Calculated properties

In experiments on Bi2Ge2Te5 (trigonal, P-3m1), the density is 7.244 g/cm³ (from X-ray cell). With r²SCAN+D4, we obtain for Bi2Ge2Te5 [P3m1] a density of 6.99 g cm⁻³.

With optB86b-vdW, we obtain for Pd3W4Se4S10 [C2] a formation energy from the elements of -0.60 eV atom⁻¹.

With the Hubbard-I limit (on PBEsol, with multiplets scaled to measurement), we obtain for RbYbI3 [Pnma] a valence of the f ion in the Hubbard-I limit of 2.

With r²SCAN+rVV10, we obtain for the indium aluminum arsenide InAl4As5 [C2] a density of 4.19 g cm⁻³, an E_compound − E_competing phases of 5 meV atom⁻¹ and an E_coh per atom of 3.85 eV atom⁻¹.

With linear response in r²SCAN, we obtain for the Ti-Nb-Cu compound Ti2Nb8Cu [I4/mmm] a total EPC strength of 1.18.

Calculations on Zn3SSe2 [Cmc21] with HSE06@PBE yield a theoretical band-gap energy of 2.66 eV.

With HSE, we obtain for lithium metatitanate (Li2TiO3) [Imm2] a theoretical E_g (direct) of 4.37 eV.

Calculations on K2SnSe3 [P21/c] with r²SCAN+rVV10 yield a formation energy from the elements of -1.04 eV atom⁻¹.

With PBE+D3(BJ), we obtain for the magnesium mercury sulfide MgHgS2 [P-4m2] (-2% [001] uniaxial strain) an average electron effective mass of 0.15 mₑ.

Experimentally, ScAl3 (Pm-3m) has a formation enthalpy of -174 kJ/mol, or -0.451 eV/atom (L12 ordered cubic, 300 K). With PET-OMAD-S (machine-learned potential), we obtain for L12 scandium trialuminide a formation energy from the elements of -0.47 eV atom⁻¹.

Calculations on CuIn5Se4S4 [F-43m] with r²SCAN+rVV10 yield a cell volume per atom of 23.4 Å³ per atom.

Calculations on the rubidium strontium lanthanum iodide RbSrLaI6 [P312] with r²SCAN+rVV10 yield a total magnetic moment per atom of 0.00 μB per atom.

Calculations on a polycrystal of Cu + 0.11% Zr with 120 nm grains separated by Σ5(310) boundaries with PBE with saddles yield a Q_GB (host metal, covered boundary) of 1.35 eV, an intragranular solute concentration of 0.014 at% and a log₁₀(τ/h) of 6.38.

Calculations on strontium iodide (SrI2) [Pnma] with HSE06+D3 yield a theoretical band-gap energy of 4.60 eV.

Calculations on Ba2ScHO3 [I4mm] with DD-r²SCANH with spin-orbit coupling yield a minimum direct energy gap less the fundamental gap with the dielectric-dependent hybrid DD-r²SCANH of 0.13 eV.

Calculations on the sodium technetium oxide NaTc3O9 [P-3m1] with GGA-PBEsol yield a total magnetic moment per atom of 0.00 μB per atom.

With r²SCAN, we obtain for the cesium chromium bismuth antimonide Cs3Cr3Bi7Sb2 [P1] a largest local moment of 3.23 μB, a magnetization of 0.00 T and a modulus of the electron spin polarization P(E_F) of 0.0 %.

Experiment gives MgF2 (P42/mnm) a bulk modulus of 101.32 GPa (tetragonal). Calculations on rutile magnesium fluoride [P42/mnm] with GGA-PBEsol yield a bulk modulus B_0 of 101 GPa.

With r²SCAN+U, we obtain for the strontium calcium iron oxide SrCaFe2O5 [C2] a density of 4.53 g cm⁻³.

When unstrained ZnTe (sphalerite, F-43m) is measured, the band gap is 2.25 eV (at Γ). With GGA-PBE, we obtain for ZnTe [F-43m] (+2.25% biaxial strain in the (001) plane) a theoretical band-gap energy of 0.90 eV.

Calculations on the lanthanum actinium aluminum oxide LaAcAl2O6 [P4/mmm] with r²SCAN yield an E_compound − E_competing phases of 5 meV atom⁻¹.

Calculations on the lithium carbide LiC6 [P6/mmm] with MACE-MPA-0 (machine-learned potential) yield a cell volume per atom of 8.5 Å³ per atom.

Calculations on SiGeO4 [C2221] with PBE+D3(BJ) (remark: doubtful: it includes the strain energy of another functional's geometry) yield a mixing enthalpy with respect to P41212 GeO2 and P41212 SiO2 of 11.82 meV atom⁻¹.

As measured, Li4GeS4 (Pnma) has a volume of 18.59 Å³/atom (diffraction). Calculations on lithium thiogermanate (Li4GeS4) [P42/nmc] with r²SCAN yield a cell volume per atom of 19.8 Å³ per atom.

With GLLB-SC, we obtain for KCsClI [P4/mmm] (under 0.5 GPa pressure) an average electron effective mass of 0.50 mₑ.

In experiments on Sn (I41/amd), a = 5.831, c = 3.181 Å (β (white tin), body-centred tetragonal) and the density is 7.31 g/cm³ (white tin (tetragonal)). Calculations on β-tin [I41/amd] with GGA-PBEsol yield a lattice constant a of 5.825 Å, a lattice constant c of 3.167 Å, a density of 7.338 g cm⁻³, an average nearest-neighbor distance of 3.018 Å, a minimum first-shell distance around Sn of 3.018 Å and a d_max from Sn to its first coordination shell of 3.167 Å.

With r²SCAN, we obtain for the lithium palladium oxide Li4PdO3 [Pmmm] a density of 4.05 g cm⁻³, an E_compound − E_competing phases of 68 meV atom⁻¹ and an E_coh per atom of 3.98 eV atom⁻¹.

With GGA-PBE, we obtain for MnFe3Si2 [P-3m1] a formation energy from the elements of -0.41 eV atom⁻¹.

With HSE06, with the vacuum from r²SCAN+rVV10, we obtain for the (01-12) surface of UTeO6 [R-3] a surface HSE06-calculated ionization energy (IE) of 9.73 eV and a HSE06 electron affinity of the most stable surface of 6.50 eV.

Calculations on TiSiC2 [P-4m2] (+2% biaxial strain parallel to (110)) with GW (G0W0 from PBE) (remark: doubtful: the step to a band edge, which was taken from another method's bands, may not hold here) yield a theoretical E_g^dir of 0.991 eV.

Calculations on the lead thulium bismuth sulfide PbTmBiS4 [Pnma] with r²SCAN+rVV10 yield a formation energy from the elements of -1.23 eV atom⁻¹.

With GGA-PBEsol, we obtain for the potassium cadmium phosphide K4CdP2 [R-3m] (-0.8% [11-20] uniaxial strain) (remark: doubtful) a static dielectric constant κ of 8.4.